Simulation summary

r²SCAN, for the best-conducting or the mean polarisation gives Nb4N5 (space group I4/m) (remark: above a zero of ε1 at 2.67 eV that is too damped to count) a lowest plasmon energy ħω_p (highest-conductivity or averaged polarization) of 15.46 eV.
r²SCAN with HSE06 band edges gives the oxygen self-interstitial (O_i) in Zr3GeO8 (space group I-42m) (defect formation energy minimized over growth conditions) a formation energy at the VBM for charge state 0 of 3.33 eV, a formation energy at the VBM for charge state -1 of 6.11 eV and a formation energy at the VBM for charge state -2 of 7.96 eV.
r²SCAN gives CoNiSi4 (space group P4/mmm) an elastic stiffness C11 of 326 GPa, an elastic stiffness C12 of 87.0 GPa, an elastic stiffness C13 of 152 GPa, an elastic stiffness C33 of 263 GPa, an elastic stiffness C44 of 119 GPa and an elastic stiffness C66 of 55.9 GPa.
r²SCAN gives Pd2Au8InSn (space group P-1) ((001)-plane biaxial strain: -0.75%) a length of lattice vector a of 5.211 Å, a lattice parameter b of 6.267 Å, a cell length c of 7.123 Å, a crystallographic density Dx of 15.82 g/cm3, a ⟨dNN⟩ of 2.809 Å and a d_min(Sn–first shell) of 2.800 Å.
r²SCAN gives helium at an interstitial site (He_i) in ordered Sc1.5In0.5N (space group P63/mmc) a binding energy Eb of one inserted He atom of -2.25 eV, a change in cell volume induced by one extra helium atom of 5.0 Å3 and a Δμ_tot of the cell upon incorporation of a single He atom of 0.00 μB.
GGA-PBEsol gives AlNbO4 (space group Pnc2) a lowest zone-center optical phonon frequency (negative if imaginary) of 144.1 cm^-1, a ⟨ε∞⟩ of 5.118, a Tr(κL)/3 at 300 K of 6.158 W/m-K, an average lattice thermal conductivity of the isotopically pure crystal at 300 K of 6.160 W/m-K and a mean long-wavelength refractive index of 2.262. Experimentally, AlNbO4 (C2/m) has a thermal conductivity of 2 W/(m K) (polycrystal, 90.6% dense, 298 K, laser flash with DSC heat capacity).
r²SCAN+rVV10 gives Y6GeBi2Te3 (space group C2/m) an average Y Bader charge of 1.70 e, an average Ge Bader charge of -2.23 e, an average Bi Bader charge of -1.76 e and an average Te Bader charge of -1.48 e.
r²SCAN predicts that CrRh4AuGa2 (space group P4/mmm) has a bulk resistivity times mean free path along the axis where the product is largest of 34.0 ×10⁻¹⁶ Ω m².
r²SCAN predicts that Sr3Mg2Zn (space group P4/mmm) has a Sr–Zn nearest-neighbor distance of 3.40 Å and a Sr–Mg nearest-neighbor distance of 3.60 Å.
r²SCAN predicts that Pt9Sn2Sb (space group P4/mmm) has a bare Drude plasma energy of 2.60 eV, a smallest principal value of unscreened ħω_p of 2.23 eV, an energy of the lowest-lying plasmon of 22.31 eV, a solar-weighted absorptance of an optically thick sample of 45 %, a light transmittance τv of a 10 nm layer of 10 % and a width of the energy range where the principal components of Re ε differ in sign of 0.00 eV.
rVV10 predicts that ZrSn2S3Se3 (space group P3m1) (at the lattice parameters of ZrPt2S3Se3) has a lowest zone-center optical phonon frequency (negative if imaginary) of 39.56 cm^-1.
r²SCAN+rVV10 shifted to the HSE06 gap predicts that Rh(SH)S (space group R3m) has a long-wavelength limit of the optical refractive index n∞ of 2.90, a high-frequency dielectric constant of 8.41, a refractive index at 589 nm of 3.29, a zero-frequency electronic birefringence Δn(0) of 0.189, an optical birefringence at 589 nm of 0.195 and an E_onset (direct absorption, α = 1/μm) of 2.43 eV.
r²SCAN predicts that ordered MgIn0.5Ga4.5 (space group P4/mmm) has a density of states at the Fermi level of 0.34 per eV per atom.
r²SCAN predicts that FrClF4 (space group C2/c) has a root-mean-square displacement of Fr along one axis at 0 K of 0.049 Å, a root-mean-square displacement of Cl along one axis at 0 K of 0.061 Å and a root-mean-square displacement of F along one axis at 0 K of 0.088 Å.
mBJ predicts that TlNiAlF6 (space group P312) (+1.2% biaxial strain in the (0001) plane) has a maximum atom-resolved spin moment of 1.873 μB.
HSE predicts that the (001) surface of DyAsTe (space group Pnma) (ending in Dy over Te, from the bulk band edges) (remark: 4f levels left out) has an E_vac − E_VBM of 4.53 eV.
r²SCAN gives Sr3Ag2Zn2As4 (space group P-3m1) (at the lattice parameters of Sr3Ag2Zn2P4) a ⟨dNN⟩ of 2.684 Å and a mean distance between the As site and its first-shell neighbors of 2.525 Å.
r²SCAN predicts that Hf5Zn4Al (space group P4/mmm) has a Fermi-level DOS including spin-orbit effects of 0.37 per eV per atom and a cohesive energy per atom with spin-orbit coupling (SOC) of 4.20 eV atom⁻¹.
r²SCAN gives RbC4O2N2H3S (space group C2/m) (remark: without LO-TO splitting) a highest Γ-point phonon frequency of 3221 cm^-1.
r²SCAN gives nitrogen on the oxygen site (N_O) in Ba2MgUO6 (space group Fm-3m) (1 out of 18) (remark: doubtful: it includes the strain energy of another functional's geometry) a substitution energy E_sub of 5.48 eV.
a dielectric-dependent hybrid + spin-orbit coupling gives β-Al1.25Ga0.75O3/β-Al0.25Ga1.75O3 on β-Al0.5Ga1.5O3(001) (remark: this method failed a lab check: barrier for holes) a valence band lineup (β-Al1.25Ga0.75O3 measured from β-Al0.25Ga1.75O3) of -0.186 eV.
r²SCAN predicts that Chevrel-phase Mo3Se4 has a crystallographic density Dx of 6.44 g/cm3, a formation energy with respect to competing phases of 38 meV atom⁻¹, a cohesive energy Ec of 4.46 eV atom⁻¹ and a density of states at the Fermi energy of 0.49 per eV per atom. As measured, it has a density of 6.8 g/cm³ (X-ray density from lattice parameters).
r²SCAN with HSE06 band edges gives interstitial F in BaGaF5 (space group P212121) (in the growth that favours it most) a formation energy at the VBM for charge state +1 of 0.55 eV, a formation energy at the VBM for charge state 0 of 2.10 eV and a formation energy at the VBM for charge state -1 of 5.34 eV.
r²SCAN predicts that Y2AgGe (space group Amm2) has a formation energy from the elements of -0.66 eV atom⁻¹.
r²SCAN shifted to the HSE06 gap predicts that ZnTeO3 (space group Pbca) has a long-wavelength limit of the optical refractive index n∞ of 1.99, a high-frequency dielectric constant of 3.96, a refractive index at 589 nm of 2.04, a zero-frequency electronic birefringence Δn(0) of 0.140, an optical birefringence at 589 nm of 0.153 and an Abbe number of 27.
HSE12 gives NaBiTe2 (space group R-3m) a lowest zone-center optical phonon frequency (negative if imaginary) of 55.46 cm^-1.
r²SCAN gives Au4GaSnSb2 (space group I4/mmm) an electric field gradient Vzz at Sb of 3.64 ×10²¹ V/m², an asymmetry parameter of the electric field gradient at Sb of 0.00, an abs(CQ) for Sb of 47.9 MHz and a highest pure quadrupole resonance frequency of antimony of 14.4 MHz.
r²SCAN gives Ce8C3O4N (space group R-3m) an average Ce Bader charge of 1.67 e, an average C Bader charge of -1.95 e, an average O Bader charge of -1.43 e and an average N Bader charge of -1.78 e.
r²SCAN gives KNaV2O6 (space group C2/c) (at 300 K) an intragranular κ_lat along the a axis (grain size 100 nm) of 1.5 W/m-K, a lattice contribution to the thermal conductivity along b within one grain of size 100 nm of 1.1 W/m-K and a lattice thermal conductivity κL of an individual 100 nm crystallite along the c axis of 2.5 W/m-K.
GGA-PBEsol gives PbCd2S3 (space group P3m1) (remark: doubtful) an electron band mass of 0.76 m_0.
r²SCAN predicts that the Cu2MoO5(100) surface (space group C2/m) (top layer 2 O, then Cu) has a specific surface energy of 0.60 J/m^2.
r²SCAN gives the orthorhombic La2TiO5(001) surface (top layer O, then La) an O surface-atom displacement along the outward normal, referenced to the slab center of -0.03 Å.